Computed values

formula  symmetry  case  functional  remark  result  experimental value
Sr2ZnAsP  P21/m  -  r2SCAN+rVV10  -  Zn 3d electron count per atom (filled states) 10; normalized first moment of the occupied Zn 3d projected density of states about the VBM -7.38 eV; As 4s electron count per atom (filled states) 1.8; normalized first moment of the occupied As 4s projected density of states about the VBM -10.53 eV; As 4p electron count per atom (filled states) 4.8; normalized first moment of the occupied As 4p projected density of states about the VBM -2.14 eV  -
Sc3C4  P4/m  -  r²SCAN  -  mean atomic volume 12.3 Å^3/atom  -
Ta6CoGa2  P-62m, hexagonal  -  r²SCAN  -  interband ε2 at 3 eV 18; interband ε2 at 5 eV 13  -
Ag7MgBeAl7Te16  P2, monoclinic  -  HSEsol  -  ρ_calc 5.32 g/cm3; decomposition energy ΔEd (compound minus competing phases) 24 meV/atom  -
Nd3Si2O8Cl  C2/c, monoclinic  -  r²SCAN  -  √⟨u_a²⟩ of Nd at 298 K 0.075 Å; b-axis RMS displacement of Nd at 298 K 0.073 Å; √⟨u_c²⟩ of Nd at 298 K 0.068 Å; √⟨u_a²⟩ of Si at 298 K 0.071 Å; b-axis RMS displacement of Si at 298 K 0.065 Å; √⟨u_c²⟩ of Si at 298 K 0.061 Å  -
ZrO2  Pca21  interstitial Fe  r2SCAN with HSE06 band edges  further charges may be stable  ZPL energy for electron capture by the +3 charge state 3.35 eV; dFC (electron capture, initial charge state +3) 0.84 eV; average vibrational quantum for electron capture by a centre of charge +3 70 meV; lower-bound estimate of the Huang–Rhys parameter S for electron trapping in charge state +3 12.0; Eem (radiative e⁻ capture, initial charge +3) 2.52 eV  -
hafnium orthosilicate  Cmcm, orthorhombic  -  r²SCAN  -  heat of formation -3.29 eV atom⁻¹  HfSiO4 (I41/amd): formation enthalpy = -2050 kJ/mol, or -3.542 eV/atom (powder, 298 K, drop solution calorimetry)
MnFeGa  I4mm, tetragonal  -  r²SCAN  -  interband ε2 at 0.5 eV 25; interband ε2 at 0.75 eV 19; interband ε2 at 1 eV 22; interband ε2 at 1.25 eV 20; interband ε2 at 1.5 eV 15; interband ε2 at 2 eV 15  -